First-principles data

We ran r2SCAN on HfHo2S5 [No. 62] (remark: 4f levels left out) and found that its E above hull is 15 meV/atom, its crystallographic density Dx is 6.95 g cm⁻³ and its energy of formation including the spin-orbit interaction is -2.160 eV/atom.
When Al3CaPd [No. 62] is calculated with r2SCAN (remark: metallic, and in good metals electrons carry most of the heat), the Pugh ratio (K/G) is 1.86, the speed of longitudinal sound waves is 5.91 km s⁻¹, the shear sound velocity is 3.31 km s⁻¹, the average sound speed v_avg is 3.68 km s⁻¹, the Debye temperature is 409 K and the κ_min is 0.97 W/(m·K).
We ran r²SCANh on Cd2Nb2O7 [Fd-3m] and found that its V/N is 12.6 Å^3/atom. As measured, Cd2Nb2O7 (Fd-3m) has a volume of 12.67 Å³/atom (diffraction).
We ran r2SCAN on PdPt3Si4Sr2 [No. 115] and found that its maximum ρλ over the transport axes is 45.1 ×10⁻¹⁶ Ω m².